Niobium's atomic electron affinity is 0.92 eV. Tables give the atomic electron affinity of molybdenum as 0.75 eV. The measured atomic electron affinity of ruthenium is 1.05 eV. The measured atomic electron affinity of rhodium is 1.14 eV. The measured atomic electron affinity of palladium is 0.56 eV. What is the atomic electron affinity of silver? It is 1.30 eV.